{"compound": "orthorhombic Cs2PdHgI5Cl", "space_group": "Fmm2", "method": "SevenNet-0 (machine-learned potential)", "volume [Å³/atom]": 43.3}
{"compound": "hexagonal MoP", "system": "under an applied pressure of 16 GPa", "method": "DFT-r2SCAN", "volume [Å³/atom]": 13.6, "measured": "MoP (P-6m2) at ambient pressure: volume = 14.35 Å³/atom (diffraction)"}
{"compound": "Ge", "system": "under an applied pressure of 1.5 GPa", "method": "GFN1-xTB (tight binding)", "volume [Å³/atom]": 23.9, "measured": "Ge (Fd-3m) at ambient pressure: volume = 22.63 Å³/atom (298 K, diffraction)"}
{"compound": "rock salt CaS", "space_group": "Fm-3m", "method": "DFT (LDA)", "volume [Å³/atom]": 21.5, "measured": "volume = 23.03 Å³/atom (diffraction)"}